Calculations on CsGe [I41/acd] with DFT-r2SCAN yield a V/N of 39.0 Å³ per atom. As measured, CsGe (P-43n) has a volume of 39.77 Å³/atom (296 K, diffraction).

Calculations on Au2InGaTe4 [I-42m] with MACE-MPA-0 (machine-learned potential) yield a lowest q = 0 optical phonon frequency ν_opt (minus sign if imaginary) of 26.44 cm^-1.

With r2SCAN+rVV10, we obtain for the Va_B^0 defect in calcite-type InBO3 [R-3c, No. 167] a change in total supercell magnetisation on introducing a vacancy of 1 μ_B.

Calculations on RaSn3S4 [Pm, No. 6] with r2SCAN+rVV10 yield a hole effective mass mh* at 6° from [100] of 0.37 mₑ, a mh* (∥ b) of 0.39 mₑ and a hole effective mass mh* at 6° from the (001) normal of 3.6 mₑ.